Simulation summary

Calculations on CrHf2N (Immm) with PET-OMat-S (machine-learned potential) yield an atomic volume of 15.3 A^3/atom.
Calculations on AlCu2Co3 (C2/m) with EAM (force field) (remark: doubtful: it relaxed to a cell whose proportions differ from the given one's by over 8%) yield an atomic volume of 12.1 A^3/atom.
With r²SCAN+U, we obtain for pyroxmangite (manganese metasilicate) an atomic volume of 11.6 A^3/atom. Experimentally, it has a volume of 11.60 Å³/atom (diffraction).
With r2SCAN, we obtain for IrCd2Na3O6 (C2/m) an atomic volume of 12.3 A^3/atom. Experiment gives IrCd2Na3O6 (C2/m) a volume of 12.34 Å³/atom (diffraction).
Calculations on Bi2Ba6SbI3 (C2/m) with r²SCAN+rVV10 yield an atomic volume of 45.8 A^3/atom.
With r²SCAN+rVV10, we obtain for MgYbRb2As2 (P-4m2) an atomic volume of 30.8 A^3/atom.
With r²SCAN+U, we obtain for CoCaNa2F6 (P21/c) an atomic volume of 12.9 A^3/atom.
With r2SCAN, we obtain for corundum-type Ta2Mg4O9 an atomic volume of 10.7 A^3/atom. In the lab, it shows a volume of 10.82 Å³/atom (diffraction).
With r2SCAN, we obtain for RuOF (P41212) an atomic volume of 11.3 A^3/atom.
Calculations on GaCo8Fe4Si3 (Pm-3m) with r2SCAN yield an atomic volume of 11.1 A^3/atom.
With r2SCAN, we obtain for Sn2La3Ge2 (Immm) an atomic volume of 28.6 A^3/atom.
Calculations on C14H4O12 (P-1) with r²SCAN+D3(BJ) yield an atomic volume of 10.2 A^3/atom.
With BEEF-vdW, we obtain for MoTa5 (P-3m1) an atomic volume of 17.9 A^3/atom.
Calculations on Ni4Sb3Te2 (P63/mmc) with r2SCAN yield an atomic volume of 19.7 A^3/atom.
With r²SCAN+rVV10, we obtain for NpIn2Br8 (C2/m) an atomic volume of 37.2 A^3/atom.
Calculations on PdCd (P4/mmm) with r2SCAN yield an atomic volume of 16.9 A^3/atom. In experiments on it, the volume is 16.64 Å³/atom (diffraction).
With r²SCAN+rVV10, we obtain for AmCl3·6H2O (P2/c) an atomic volume of 11.1 A^3/atom.
Calculations on Nb2Mn (I4/mmm) with HSE06 yield an atomic volume of 15.5 A^3/atom.
Calculations on NpBa2SbS6 (P4/mmm) with r²SCAN+rVV10 yield an atomic volume of 27.1 A^3/atom.
With vdW-DF-cx, we obtain for tetragonal silver cadmium iodide (I-42m) an atomic volume of 35.0 A^3/atom.
With r2SCAN, we obtain for K2MgSnO4 (I-4) an atomic volume of 16.8 A^3/atom.
With r2SCAN, we obtain for GaTa3B (Cmcm) an atomic volume of 14.8 A^3/atom.
With r2SCAN, we obtain for Sn4Au7Ca3 (Imm2) an atomic volume of 22.5 A^3/atom.
Calculations on Ac2CeCs3Te6 (C2/m) with r²SCAN+rVV10 yield an atomic volume of 44.4 A^3/atom.